First-principles data

rhombohedral W4Al [R-3m, rhombohedral] was studied in DFT (PBE), where its volume equals 16 Å³/atom.
In experiments on Ti (P63/mmc) at ambient pressure, the volume is 17.64 Å³/atom (diffraction). alpha-Ti (at 6 GPa) was studied in RPBE, where its volume equals 17 Å³/atom.
Experimentally, unstrained SrO (Fm-3m) has a volume of 17.19 Å³/atom (298 K, diffraction). Within PBEsol+D3(BJ), rock-salt SrO (+1% biaxial strain in the (111) plane) is found to have a volume of 17 Å³/atom.
Within vdW-DF-cx, rhombohedral Li2GeTeO6 [R3, rhombohedral] is found to have a volume of 11 Å³/atom.
tetragonal TiAgAl2 [I-4m2, tetragonal] was studied in DFT (PBE), where its volume equals 17 Å³/atom.
Experimentally, LaP (Fm-3m) has a volume of 27.34 Å³/atom (diffraction). hexagonal LaP [P6_3/mmc, hexagonal] was studied in DFT (PBEsol), where its volume equals 27 Å³/atom.
Cd(SCN)2 [P21/c] was studied in r2SCAN meta-GGA, where its volume equals 19 Å³/atom.
Within r2SCAN meta-GGA, hexagonal YPtSi [P-6m2, hexagonal] is found to have a volume of 20 Å³/atom.